Computed values

At the r2SCAN meta-GGA level, CaMgSc (space group P4/nmm) shows an EFG tensor eigenvalue Vzz for Ca of -1.09 ×10²¹ V/m², a η of the EFG at Ca of 0.00, a size of the Ca NMR quadrupolar coupling CQ of 1.07 MHz, a maximum calcium nuclear quadrupole resonance (NQR) frequency of 0.229 MHz, an EFG tensor eigenvalue Vzz for Sc of 1.76 ×10²¹ V/m² and a η of the EFG at Sc of 0.00.
According to r2SCAN meta-GGA, VWIr6 (space group P4/mmm) has an EFG tensor eigenvalue Vzz for V of -0.16 ×10²¹ V/m², a η of the EFG at V of 0.00, a size of the V NMR quadrupolar coupling CQ of 0.203 MHz, a maximum vanadium nuclear quadrupole resonance (NQR) frequency of 0.044 MHz, an EFG tensor eigenvalue Vzz for W of 0.72 ×10²¹ V/m² and a η of the EFG at W of 0.00.
At the r2SCAN meta-GGA level, BiO4V (space group C2) shows an EFG tensor eigenvalue Vzz for Bi of -37.0 ×10²¹ V/m², a η of the EFG at Bi of 0.38, a size of the Bi NMR quadrupolar coupling CQ of 377 MHz, a maximum bismuth nuclear quadrupole resonance (NQR) frequency of 62.2 MHz, an EFG tensor eigenvalue Vzz for V of -1.44 ×10²¹ V/m² and a η of the EFG at V of 0.02. When BiO4V (C2/c) is measured, the field gradient asymmetry is 0.38 (for V, by solid-state ⁵¹V NMR, on a polycrystal).
At the r2SCAN meta-GGA level, Ca2Cu3Ge4Mn (space group P-4m2) shows an EFG tensor eigenvalue Vzz for Ca of 1.00 ×10²¹ V/m², a η of the EFG at Ca of 0.39, a size of the Ca NMR quadrupolar coupling CQ of 0.991 MHz, a maximum calcium nuclear quadrupole resonance (NQR) frequency of 0.209 MHz and an EFG tensor eigenvalue Vzz for Mn of 0.01 ×10²¹ V/m².
At the r2SCAN meta-GGA level, GeNi6Sn (space group P4/mmm) shows an EFG tensor eigenvalue Vzz for Sn of 1.91 ×10²¹ V/m², a η of the EFG at Sn of 0.00, an EFG tensor eigenvalue Vzz for Ge of -1.08 ×10²¹ V/m², a η of the EFG at Ge of 0.00, a size of the Ge NMR quadrupolar coupling CQ of 5.09 MHz and a maximum germanium nuclear quadrupole resonance (NQR) frequency of 0.849 MHz.
At the r2SCAN meta-GGA level, AlGePd6 (space group P4/mmm) shows an EFG tensor eigenvalue Vzz for Al of -0.04 ×10²¹ V/m², a η of the EFG at Al of 0.00, a size of the Al NMR quadrupolar coupling CQ of 0.143 MHz, a maximum aluminum nuclear quadrupole resonance (NQR) frequency of 0.043 MHz, an EFG tensor eigenvalue Vzz for Ge of 0.79 ×10²¹ V/m² and a η of the EFG at Ge of 0.00.
At the r2SCAN meta-GGA level, Ag2CeSi2 (space group I4/mmm) shows an EFG tensor eigenvalue Vzz for Ag of -4.03 ×10²¹ V/m², a η of the EFG at Ag of 0.00, an EFG tensor eigenvalue Vzz for Si of 1.43 ×10²¹ V/m² and a η of the EFG at Si of 0.00.
According to r2SCAN meta-GGA, GeLaSi (space group Immm) has an EFG tensor eigenvalue Vzz for La of -4.23 ×10²¹ V/m², a η of the EFG at La of 0.87, a size of the La NMR quadrupolar coupling CQ of 21.1 MHz, a maximum lanthanum nuclear quadrupole resonance (NQR) frequency of 4.15 MHz, an EFG tensor eigenvalue Vzz for Ge of -9.09 ×10²¹ V/m² and a η of the EFG at Ge of 0.55.